DFT results

EuBO3 [R3m, No. 160] by the Hubbard-I limit (on PBEsol, with multiplets scaled to measurement) → charge-transfer energy from the filled bands to the 4f shell 2.8 eV, valence of the lanthanide in the Hubbard-I limit 3
MoEu2O6 [I-42m, No. 121] by the Hubbard-I limit (on PBEsol, with multiplets scaled to measurement) → charge-transfer energy from the filled bands to the 4f shell 3.4 eV, valence of the lanthanide in the Hubbard-I limit 3